DFT results

monoclinic SnLaCsSe3 (space group P21/m) by HSE06 hybrid DFT → calculated lowest direct bandgap 1.58 eV, bandgap calculated with spin–orbit coupling (SOC) 1.48 eV, calculated smallest same-k valence-to-conduction gap with SOC 1.54 eV
Ba2ScInTe5 (space group Cmc21) by HSE06 hybrid DFT → calculated lowest direct bandgap 1.50 eV, bandgap calculated with spin–orbit coupling (SOC) 1.23 eV, calculated smallest same-k valence-to-conduction gap with SOC 1.23 eV
triclinic InAg3F8 (space group P1) by r2SCAN meta-GGA → calculated lowest direct bandgap 0.28 eV
orthorhombic ScCuS2 (space group Pnma) by HSE06 hybrid DFT → calculated lowest direct bandgap 2.38 eV, bandgap calculated with spin–orbit coupling (SOC) 2.19 eV; vs expt.: ScCuS2 (P3m1): smallest direct gap 2.3 eV (optical absorption), band gap 1.8 eV (optical absorption)
monoclinic InCuSrS3 (space group P21/m) by HSE06 hybrid DFT → calculated lowest direct bandgap 1.67 eV, bandgap calculated with spin–orbit coupling (SOC) 1.67 eV
tetragonal OsSrBa2O6 (space group I4/m) by HSE06 hybrid DFT → calculated lowest direct bandgap 0.98 eV
cubic RuBa2H6 (space group Fm-3m) by HSE06 hybrid DFT → calculated lowest direct bandgap 3.43 eV, bandgap calculated with spin–orbit coupling (SOC) 3.15 eV
C10H16ClN3O3 (space group P-1) by HSE06 hybrid DFT → calculated lowest direct bandgap 2.61 eV, bandgap calculated with spin–orbit coupling (SOC) 2.61 eV
monoclinic RhYLa2O6 (space group P21/c) by HSE06 hybrid DFT → calculated lowest direct bandgap 3.73 eV, bandgap calculated with spin–orbit coupling (SOC) 3.61 eV
Tl2Sc2UTe6 (space group C2/m) by HSE06 hybrid DFT → calculated lowest direct bandgap 1.30 eV
Sr3As4 (space group Fdd2) by GW (G0W0 from r2SCAN) → calculated lowest direct bandgap 1.61 eV, spectral weight of the quasiparticle peak at the VBM 0.74, renormalisation factor Z at the conduction-band minimum 0.76, bandgap calculated with spin–orbit coupling (SOC) 1.31 eV, calculated smallest same-k valence-to-conduction gap with SOC 1.58 eV
Cu2InBSe4 (space group I-42m) by HSE06 hybrid DFT → calculated lowest direct bandgap 0.81 eV
monoclinic Sn2(OH)2Cl6·5H2O (space group C2/c) by HSE06 hybrid DFT → calculated lowest direct bandgap 4.98 eV, bandgap calculated with spin–orbit coupling (SOC) 4.96 eV, calculated smallest same-k valence-to-conduction gap with SOC 4.96 eV
orthorhombic GaKOS (space group Pmc21) by HSE06 hybrid DFT → calculated lowest direct bandgap 3.95 eV, bandgap calculated with spin–orbit coupling (SOC) 3.73 eV
RbTaSi3O9 (space group P-6c2) by HSE06 hybrid DFT → calculated lowest direct bandgap 6.03 eV, bandgap calculated with spin–orbit coupling (SOC) 5.91 eV, calculated smallest same-k valence-to-conduction gap with SOC 5.92 eV
tetragonal PaCl4F (space group I4/m) by HSE06 hybrid DFT → calculated lowest direct bandgap 4.04 eV, bandgap calculated with spin–orbit coupling (SOC) 3.77 eV, calculated smallest same-k valence-to-conduction gap with SOC 3.88 eV
NaAgBeSiS4 (space group C2221) by HSE06 hybrid DFT → calculated lowest direct bandgap 3.82 eV
rhombohedral InCe3Tl3S8 (space group R-3m) by HSE06 hybrid DFT → calculated lowest direct bandgap 1.29 eV
cubic Cd3MgO4 (space group P-43m) by HSE06 hybrid DFT → calculated lowest direct bandgap 1.83 eV, bandgap calculated with spin–orbit coupling (SOC) 1.82 eV
CoAsO4 (space group I41md) by HSE06 hybrid DFT → calculated lowest direct bandgap 3.46 eV, bandgap calculated with spin–orbit coupling (SOC) 3.26 eV
monoclinic BiRbGeS4 (space group P21/c), using the r2SCAN-rVV10 relaxed structure by PBEsol-1/2 → calculated lowest direct bandgap 2.95 eV
rhombohedral Ga2NaCsH8 (space group R-3) by HSE06 hybrid DFT → calculated lowest direct bandgap 6.44 eV, bandgap calculated with spin–orbit coupling (SOC) 6.23 eV
CuMnIrO6 (space group C2/c) by r2SCAN+U → calculated lowest direct bandgap 0.30 eV, bandgap calculated with spin–orbit coupling (SOC) 0.21 eV
monoclinic Cu3S2F2 (space group P21/c) by HSE06 hybrid DFT → calculated lowest direct bandgap 1.28 eV